Simulation summary

Crystal, Space group, Functional, Average volume per atom [A^3/atom], expt.
In₂MgSe₄, "P4̄2m, No. 111", PET-OMat-S (machine-learned potential), 29.6, -
Al₃Ag₂Sr, "P6/mmm, No. 191", r²SCAN, 20.2, -
Sr2CdH6, Fm-3m, PBEsol, 12.4, -
Bi2S2Te, C2/m, rVV10, 29.8, -
BiBaBS₄, "C2/m, No. 12", r2SCAN+rVV10, 24.7, "volume 24.76 Å³/atom (293 K, diffraction)"
In₄Au₃Rb, "P4/mmm, No. 123", r²SCAN, 25.6, -
NbN, Cmcm, rSCAN, 11.0, NbN (Fm-3m): volume 10.57 Å³/atom (diffraction)
K₉O₂Br₃F, "P3̄m1, No. 164", r2SCAN+rVV10, 28.6, -
IBr, "P2₁/c, No. 14", rVV10, 36.5, -
PrAgO, P4/nmm, PBEsol, 19.0, -
Hf₃ScB₈, "P6/mmm, No. 191", r²SCAN, 9.9, -
cubic Sc2O3, Ia-3, r²SCAN, 11.9, "volume 11.89 Å³/atom (296 K, diffraction)"